First-principles data

According to PET-OMAD-S (machine-learned potential), CaCl₂ [Fm3̄m] has a lowest optical phonon at the zone centre (negative if imaginary) of 158.1 cm⁻¹, a mean linear thermal expansion coefficient at 300 K of 27.25 10⁻⁶/K, a mean Grüneisen parameter at 300 K of 2.123, a heat capacity at constant pressure at 300 K of 75.15 J/(mol K) and an entropy at 298.15 K of 107.46 J/(mol K). Measurements on CaCl2 (Pnnm) find a linear thermal expansion coefficient of 22.3 10⁻⁶/K (300 to 463 K). Measurements on CaCl2 (hydrophilite, Pnnm) find a standard entropy of 104.6 J/(mol K) (298.15 K). Measurements on CaCl2 (orthorhombic C35, Pnnm) find a heat capacity of 72.61 J/(mol K) (298 K).
According to PET-OMAD-S (machine-learned potential), half-Heusler ScPdSb has a lowest optical phonon at the zone centre (negative if imaginary) of 166.4 cm⁻¹, a mean linear thermal expansion coefficient at 300 K of 10.02 10⁻⁶/K, a mean Grüneisen parameter at 300 K of 1.612, a heat capacity at constant pressure at 300 K of 72.06 J/(mol K) and an entropy at 298.15 K of 103.77 J/(mol K).
At the DFT-PBEsol level, scheelite-type KTcO₄ [I4₁/a] shows a lowest optical phonon at the zone centre (negative if imaginary) of 63.68 cm⁻¹, a mean linear thermal expansion coefficient at 300 K of 42.66 10⁻⁶/K, a mean Grüneisen parameter at 300 K of 1.512, a heat capacity at constant pressure at 300 K of 121.86 J/(mol K) and an entropy at 298.15 K of 162.24 J/(mol K). Measurements on it find a heat capacity of 123.3 J/(mol K) (298.15 K, low-temperature calorimetry) and a standard entropy of 164.78 J/(mol K) (298 K).
According to DFT-PBEsol, CuAl3 [Cmmm] has a lowest optical phonon at the zone centre (negative if imaginary) of 95.47 cm⁻¹, a mean linear thermal expansion coefficient at 300 K of 19.97 10⁻⁶/K, a mean Grüneisen parameter at 300 K of 2.312, a heat capacity at constant pressure at 300 K of 95.92 J/(mol K) and an entropy at 298.15 K of 120.52 J/(mol K).
According to PET-OMAD-S (machine-learned potential), LiIrAl₂ [Fm3̄m] has a lowest optical phonon at the zone centre (negative if imaginary) of 204.1 cm⁻¹, a mean linear thermal expansion coefficient at 300 K of 10.81 10⁻⁶/K, a mean Grüneisen parameter at 300 K of 1.593, a heat capacity at constant pressure at 300 K of 87.44 J/(mol K) and an entropy at 298.15 K of 99.32 J/(mol K).
At the PET-OMAD-S (machine-learned potential) level, A15 Mo₃Si [Pm3̄n] shows a lowest optical phonon at the zone centre (negative if imaginary) of 148.6 cm⁻¹, a mean linear thermal expansion coefficient at 300 K of 5.587 10⁻⁶/K, a mean Grüneisen parameter at 300 K of 1.609, a heat capacity at constant pressure at 300 K of 89.92 J/(mol K) and an entropy at 298.15 K of 97.96 J/(mol K). In the lab, Mo3Si (Pm-3n) shows a linear thermal expansion coefficient of 6.6 10⁻⁶/K (cubic, single crystal, 293 to 1073 K), a heat capacity of 22.23 cal/(mol K) (298 K) and a standard entropy of 106.3 J/(mol K) (single crystal, 298 K).
According to PET-OMAD-S (machine-learned potential), Au₂Bi [Fd3̄m] (external pressure of 4 GPa) has a lowest optical phonon at the zone centre (negative if imaginary) of 16.42 cm⁻¹, a mean linear thermal expansion coefficient at 300 K of 10.27 10⁻⁶/K, a mean Grüneisen parameter at 300 K of 2.164, a heat capacity at constant pressure at 300 K of 75.21 J/(mol K) and an entropy at 298.15 K of 161.28 J/(mol K).
At the DFT-PBEsol level, C16 Al₂Cu shows a lowest optical phonon at the zone centre (negative if imaginary) of 145.7 cm⁻¹, a mean linear thermal expansion coefficient at 300 K of 14.80 10⁻⁶/K, a thermal expansion coefficient across the c axis at 300 K of 12.16 10⁻⁶/K, a thermal expansion coefficient along the c axis at 300 K of 20.07 10⁻⁶/K, a mean Grüneisen parameter at 300 K of 1.823 and a heat capacity at constant pressure at 300 K of 70.92 J/(mol K). Experiment gives it a linear thermal expansion coefficient of 16.1 10⁻⁶/K and a heat capacity of 73.56 J/(mol K) (290 to 373 K, mean over 17-100 C).
At the DFT-PBEsol level, LaCu₂ [P6/mmm] shows a lowest optical phonon at the zone centre (negative if imaginary) of 122.3 cm⁻¹, a mean linear thermal expansion coefficient at 300 K of 10.70 10⁻⁶/K, a mean Grüneisen parameter at 300 K of 1.101, a heat capacity at constant pressure at 300 K of 74.79 J/(mol K) and an entropy at 298.15 K of 126.78 J/(mol K).
According to PET-OMAD-S (machine-learned potential), L10 PtZn (external pressure of 5 GPa) has a lowest optical phonon at the zone centre (negative if imaginary) of 168.5 cm⁻¹, a mean linear thermal expansion coefficient at 300 K of 10.99 10⁻⁶/K, a mean Grüneisen parameter at 300 K of 2.402, a heat capacity at constant pressure at 300 K of 48.78 J/(mol K) and an entropy at 298.15 K of 72.76 J/(mol K).
At the DFT (LDA) level, HfPtSi [F4̄3m] shows a lowest optical phonon at the zone centre (negative if imaginary) of 188.1 cm⁻¹, a mean electronic relative permittivity of 15.28, a mean linear thermal expansion coefficient at 300 K of 5.940 10⁻⁶/K, a mean Grüneisen parameter at 300 K of 1.556, a heat capacity at constant pressure at 300 K of 69.66 J/(mol K) and an entropy at 298.15 K of 93.09 J/(mol K).
At the PET-OMAD-S (machine-learned potential) level, SrMg₂As₂ [P3̄m1] shows a lowest optical phonon at the zone centre (negative if imaginary) of 108.3 cm⁻¹, a mean linear thermal expansion coefficient at 300 K of 15.43 10⁻⁶/K, a thermal expansion coefficient across the c axis at 300 K of 11.61 10⁻⁶/K, a thermal expansion coefficient along the c axis at 300 K of 23.06 10⁻⁶/K, a mean Grüneisen parameter at 300 K of 1.389 and a heat capacity at constant pressure at 300 K of 119.35 J/(mol K).
According to PET-OMAD-S (machine-learned potential), L12 Ag₃Mg has a lowest optical phonon at the zone centre (negative if imaginary) of 107.8 cm⁻¹, a mean linear thermal expansion coefficient at 300 K of 19.70 10⁻⁶/K, a mean Grüneisen parameter at 300 K of 2.248, a heat capacity at constant pressure at 300 K of 99.64 J/(mol K) and an entropy at 298.15 K of 154.96 J/(mol K).
According to PET-OMAD-S (machine-learned potential), otavite (CdCO₃) [R3̄c] has a lowest optical phonon at the zone centre (negative if imaginary) of 89.21 cm⁻¹, a mean linear thermal expansion coefficient at 300 K of 10.27 10⁻⁶/K, a mean Grüneisen parameter at 300 K of 1.210, a heat capacity at constant pressure at 300 K of 82.25 J/(mol K) and an entropy at 298.15 K of 97.90 J/(mol K). In the lab, CdCO3 (R-3c) shows a linear thermal expansion coefficient of 19 10⁻⁶/K (along c), a heat capacity of 82.39 J/(mol K) (G0_2 (calcite type), 298.15 K) and a standard entropy of 103.9 J/(mol K) (298.15 K, adiabatic calorimetry).
According to PET-OMAD-S (machine-learned potential), fluorite-type PtSn₂ [Fm3̄m] has a lowest optical phonon at the zone centre (negative if imaginary) of 128.4 cm⁻¹, a mean linear thermal expansion coefficient at 300 K of 12.69 10⁻⁶/K, a mean Grüneisen parameter at 300 K of 1.952, a heat capacity at constant pressure at 300 K of 74.61 J/(mol K) and an entropy at 298.15 K of 132.66 J/(mol K).
According to DFT-PBEsol, CaRh₂P₂ [I4/mmm] has a lowest optical phonon at the zone centre (negative if imaginary) of 98.27 cm⁻¹, a mean linear thermal expansion coefficient at 300 K of 11.30 10⁻⁶/K, a mean Grüneisen parameter at 300 K of 2.059, a heat capacity at constant pressure at 300 K of 116.75 J/(mol K) and an entropy at 298.15 K of 136.25 J/(mol K).
According to PET-OMAD-S (machine-learned potential), CuAu-I AlGaAs₂ has a lowest optical phonon at the zone centre (negative if imaginary) of 78.87 cm⁻¹, a mean linear thermal expansion coefficient at 300 K of 4.860 10⁻⁶/K, a mean Grüneisen parameter at 300 K of 0.574, a heat capacity at constant pressure at 300 K of 91.28 J/(mol K) and an entropy at 298.15 K of 124.64 J/(mol K).
According to PET-OMAD-S (machine-learned potential), HfSiO [P4/nmm] has a lowest optical phonon at the zone centre (negative if imaginary) of 101.2 cm⁻¹, a mean linear thermal expansion coefficient at 300 K of 11.87 10⁻⁶/K, a thermal expansion coefficient across the c axis at 300 K of 14.02 10⁻⁶/K, a thermal expansion coefficient along the c axis at 300 K of 7.571 10⁻⁶/K, a mean Grüneisen parameter at 300 K of 2.374 and a heat capacity at constant pressure at 300 K of 64.65 J/(mol K).
At the DFT-PBEsol level, CrB-type BaPb shows a lowest optical phonon at the zone centre (negative if imaginary) of 40.78 cm⁻¹, a mean linear thermal expansion coefficient at 300 K of 16.32 10⁻⁶/K, a mean Grüneisen parameter at 300 K of 1.327, a heat capacity at constant pressure at 300 K of 51.04 J/(mol K) and an entropy at 298.15 K of 110.68 J/(mol K).
At the DFT-PBEsol level, D022 TiAl₃ [I4/mmm] shows a lowest optical phonon at the zone centre (negative if imaginary) of 202.6 cm⁻¹, a mean linear thermal expansion coefficient at 300 K of 10.54 10⁻⁶/K, a thermal expansion coefficient across the c axis at 300 K of 10.59 10⁻⁶/K, a thermal expansion coefficient along the c axis at 300 K of 10.46 10⁻⁶/K, a mean Grüneisen parameter at 300 K of 1.493 and a heat capacity at constant pressure at 300 K of 89.92 J/(mol K). In experiments on it, the linear thermal expansion coefficient is 14 10⁻⁶/K, the linear thermal expansion coefficient is 13.5 10⁻⁶/K and the heat capacity is 98.38 J/(mol K) (298 K).
At the DFT-PBEsol level, RuIrNiAl₃ [P4mm] shows a lowest optical phonon at the zone centre (negative if imaginary) of 108.8 cm⁻¹, a mean linear thermal expansion coefficient at 300 K of 8.383 10⁻⁶/K, a mean Grüneisen parameter at 300 K of 1.843, a heat capacity at constant pressure at 300 K of 135.36 J/(mol K) and an entropy at 298.15 K of 150.96 J/(mol K).
According to DFT-PBEsol, WC-type ZrTe has a lowest optical phonon at the zone centre (negative if imaginary) of 207.6 cm⁻¹, a mean linear thermal expansion coefficient at 300 K of 8.284 10⁻⁶/K, a mean Grüneisen parameter at 300 K of 1.497, a heat capacity at constant pressure at 300 K of 48.20 J/(mol K) and an entropy at 298.15 K of 68.26 J/(mol K).
According to PET-OMAD-S (machine-learned potential), half-Heusler LuPtSb [F4̄3m] has a lowest optical phonon at the zone centre (negative if imaginary) of 133.0 cm⁻¹, a mean linear thermal expansion coefficient at 300 K of 10.69 10⁻⁶/K, a mean Grüneisen parameter at 300 K of 1.878, a heat capacity at constant pressure at 300 K of 74.04 J/(mol K) and an entropy at 298.15 K of 122.94 J/(mol K).
At the PET-OMAD-S (machine-learned potential) level, SiC [Imm2] shows a lowest optical phonon at the zone centre (negative if imaginary) of 299.5 cm⁻¹, a mean linear thermal expansion coefficient at 300 K of 3.054 10⁻⁶/K, a mean Grüneisen parameter at 300 K of 0.747, a heat capacity at constant pressure at 300 K of 29.84 J/(mol K) and an entropy at 298.15 K of 21.20 J/(mol K). Experiment gives SiC (4H, P63mc) a linear thermal expansion coefficient of 4 10⁻⁶/K. Experiment gives SiC (6H, P63mc) a heat capacity of 27.6 J/(mol K) (300 K). Experiment gives SiC (phase not stated) a Grüneisen parameter of 0.76 (high-temperature value, thermal expansion) and a standard entropy of 16.6 J/(mol K) (298 K).
According to DFT-PBEsol, Ru₂P [Fm3̄m] has a lowest optical phonon at the zone centre (negative if imaginary) of 207.3 cm⁻¹, a mean linear thermal expansion coefficient at 300 K of 6.953 10⁻⁶/K, a mean Grüneisen parameter at 300 K of 2.020, a heat capacity at constant pressure at 300 K of 70.56 J/(mol K) and an entropy at 298.15 K of 87.39 J/(mol K).
According to DFT-PBEsol, α-BeSO₄ has a lowest optical phonon at the zone centre (negative if imaginary) of 170.2 cm⁻¹, a thermal expansion coefficient across the c axis at 300 K of 23.98 10⁻⁶/K, a mean Grüneisen parameter at 300 K of 0.629, a heat capacity at constant pressure at 300 K of 86.52 J/(mol K) and an entropy at 298.15 K of 79.68 J/(mol K). Measurements on BeSO4 (I-4) find a heat capacity of 85.69 J/(mol K) (298 K) and a standard entropy of 77.99 J/(mol K) (alpha).
According to PET-OMAD-S (machine-learned potential), CaRh₂Ge₂ [I4/mmm] has a lowest optical phonon at the zone centre (negative if imaginary) of 138.4 cm⁻¹, a mean linear thermal expansion coefficient at 300 K of 10.72 10⁻⁶/K, a mean Grüneisen parameter at 300 K of 1.581, a heat capacity at constant pressure at 300 K of 118.75 J/(mol K) and an entropy at 298.15 K of 161.05 J/(mol K).
At the PET-OMAD-S (machine-learned potential) level, 4H-ZnS [P6₃mc] shows a lowest optical phonon at the zone centre (negative if imaginary) of 55.92 cm⁻¹, a mean linear thermal expansion coefficient at 300 K of 6.777 10⁻⁶/K, a thermal expansion coefficient across the c axis at 300 K of 6.753 10⁻⁶/K, a thermal expansion coefficient along the c axis at 300 K of 6.825 10⁻⁶/K, a mean Grüneisen parameter at 300 K of 0.794 and a heat capacity at constant pressure at 300 K of 45.24 J/(mol K). As measured, ZnS (hexagonal, P63mc) has a linear thermal expansion coefficient of 6.5 10⁻⁶/K (in the basal plane) and a linear thermal expansion coefficient of 4.6 10⁻⁶/K (along c). As measured, ZnS (phase not stated) has a linear thermal expansion coefficient of 7 10⁻⁶/K (300 K, standard grade), a Grüneisen parameter of 0.76 (298 K) and a heat capacity of 46.86 J/(mol K) (298 K).
At the PET-OMAD-S (machine-learned potential) level, SiGe [P6̄m2] shows a lowest optical phonon at the zone centre (negative if imaginary) of 67.64 cm⁻¹, a mean linear thermal expansion coefficient at 300 K of 3.044 10⁻⁶/K, a thermal expansion coefficient across the c axis at 300 K of 3.700 10⁻⁶/K, a thermal expansion coefficient along the c axis at 300 K of 1.730 10⁻⁶/K, a mean Grüneisen parameter at 300 K of 0.407 and a heat capacity at constant pressure at 300 K of 43.36 J/(mol K).
At the DFT-PBEsol level, PbGeSeTe [R3m] shows a lowest optical phonon at the zone centre (negative if imaginary) of 56.02 cm⁻¹, a mean linear thermal expansion coefficient at 300 K of 15.24 10⁻⁶/K, a mean Grüneisen parameter at 300 K of 1.328, a heat capacity at constant pressure at 300 K of 99.80 J/(mol K) and an entropy at 298.15 K of 192.40 J/(mol K).
According to DFT-PBEsol, α-Zr [P63/mmc] has a lowest optical phonon at the zone centre (negative if imaginary) of 68.20 cm⁻¹, a mean linear thermal expansion coefficient at 300 K of 5.411 10⁻⁶/K, a mean Grüneisen parameter at 300 K of 0.869, a heat capacity at constant pressure at 300 K of 25.00 J/(mol K) and an entropy at 298.15 K of 40.93 J/(mol K). Experiment gives Zr (P63/mmc) a linear thermal expansion coefficient of 5.89 10⁻⁶/K (α (hcp), 298 K, bulk average), a Grüneisen parameter of 0.771, a heat capacity of 25.2 J/(mol K) (hexagonal, 298 K) and a standard entropy of 39 J/(mol K) (hexagonal).
At the PET-OMAD-S (machine-learned potential) level, LiHF₂ [R3̄m] shows a lowest optical phonon at the zone centre (negative if imaginary) of 159.5 cm⁻¹, a mean linear thermal expansion coefficient at 300 K of 37.49 10⁻⁶/K, a thermal expansion coefficient across the c axis at 300 K of 49.97 10⁻⁶/K, a thermal expansion coefficient along the c axis at 300 K of 12.53 10⁻⁶/K, a mean Grüneisen parameter at 300 K of 1.559 and a heat capacity at constant pressure at 300 K of 68.12 J/(mol K). Experiment gives LiHF2 (R-3m) a heat capacity of 70.16 J/(mol K) (298.15 K, National Bureau of Standards evaluation of calorimetric data).